[PBE0] hexagonal trilithium phosphide in P6_3/mmc: calculated VBM–CBM gap = 1.94 eV
[HSE06] sodium metaniobate (NaNbO3) in R3m: calculated VBM–CBM gap = 3.78 eV [experiment: NaNbO3 (perovskite, Pbcm): band gap = 3.3 eV]
[PBEsol] lanthanum(III) iodide (LaI3) in P6_3/m: calculated VBM–CBM gap = 2.22 eV [experiment: LaI3 (Cmcm): band gap = 3.3 eV]
[HSE06] tetragonal YLiO2: calculated VBM–CBM gap = 5.83 eV
[HSE06] AgTmTe2 in Pmc2_1 (remark: 4f levels left out): calculated VBM–CBM gap = 1.93 eV
[PW91] B3 aluminium arsenide, +1.6% axial strain along [001] at fixed cross-section: calculated VBM–CBM gap = 1.45 eV [experiment: unstrained AlAs (F-43m): band gap = 2.16 eV]
[MS2] ordered Ga0.5Sc0.25In0.25N in P4mm: calculated VBM–CBM gap = 1.00 eV
[r²SCAN+rVV10] Zn(OH)2·H2O in P2_1: calculated VBM–CBM gap = 3.43 eV
[HSE06] MnCdCl4, 2D sheet: calculated VBM–CBM gap = 4.70 eV
[HSE06] K2NaLu3O6 in C2/m: calculated VBM–CBM gap = 5.28 eV
[r2SCAN] Os8Ni8Ta6Si7 in Fm-3m, nonmagnetic calculation: calculated VBM–CBM gap = 0.00 eV
[r2SCAN] tripotassium antimonide (K3Sb) in P6_3/mmc: calculated VBM–CBM gap = 0.80 eV [experiment: band gap = 1.1 eV (hexagonal, Na3As type, n-type)]
[an optimally tuned hybrid with spin-orbit coupling] AuLuS2 in R-3m: calculated VBM–CBM gap = 3.18 eV
[r²SCAN+U] Sn2FeMgO6 in P1: calculated VBM–CBM gap = 1.18 eV
[revPBE+D3(BJ)] Ga2AsN in P-4m2: calculated VBM–CBM gap = 0.00 eV
[GW (G0W0 from PBE)] NaCl-type barium monoselenide, (001) in-plane biaxial strain of -0.5%: calculated VBM–CBM gap = 3.00 eV [experiment: unstrained BaSe (Fm-3m): band gap = 3.58 eV]
[PBEsol] KHgAuC3N3 in C2/m: calculated VBM–CBM gap = 1.86 eV
[HSE06@PBE] calcium dichloride (CaCl2) in Fm-3m, lattice fixed to that of SrCl2: calculated VBM–CBM gap = 6.15 eV [experiment: unstrained CaCl2 (Pnnm): band gap = 10.5 eV (single crystal, XPS and quantum yield)]
[HSE06+D3] InBiTeSe2 in P6_3mc, nonmagnetic calculation: calculated VBM–CBM gap = 0.59 eV
[r²SCAN+rVV10] ZnSrH in Cmcm: calculated VBM–CBM gap = 0.00 eV
[HSE06] GeO2 in I-42d: calculated VBM–CBM gap = 5.79 eV [experiment: GeO2 (rutile, P42/mnm): band gap = 4.68 eV (10 K, optical absorption)]
[HSE06] BaI2 in Pnma: calculated VBM–CBM gap = 4.80 eV
[HSE06] LiCoCl4 in P2/c: calculated VBM–CBM gap = 2.72 eV
[r2SCAN] Ba4Ca2Al9 in R-3m: calculated VBM–CBM gap = 0.00 eV
[r2SCAN] Li11Ni2N5 in Cm: calculated VBM–CBM gap = 1.26 eV
[r2SCAN] In3Ag3Sb2 in Pmm2, P = 4 GPa: calculated VBM–CBM gap = 0.00 eV
[r2SCAN] CsSbP2S6 in P2_1: calculated VBM–CBM gap = 2.57 eV
[LDA (VWN)] Li3Ni3AgO8 in R-3m: calculated VBM–CBM gap = 0.00 eV
[GW (G0W0 from r²SCAN)] InMgCl3 in R3m: calculated VBM–CBM gap = 5.66 eV
[HSE06] Ga2BAs3O12 in C2: calculated VBM–CBM gap = 5.59 eV
[r2SCAN] Fe2MgAg2S5 in Cm: calculated VBM–CBM gap = 0.72 eV
[HSE06] SrSc2ZrS6 in P-31m: calculated VBM–CBM gap = 2.23 eV